First-principles data

sodium silicide in C2/c, monoclinic was studied in r²SCAN, where its K0 equals 20 GPa. Measurements on it find a bulk modulus of 24 GPa (powder, Murnaghan equation of state).
CdB2GeO6 in R-3, rhombohedral was studied in PBEsol, where its K0 equals 159 GPa.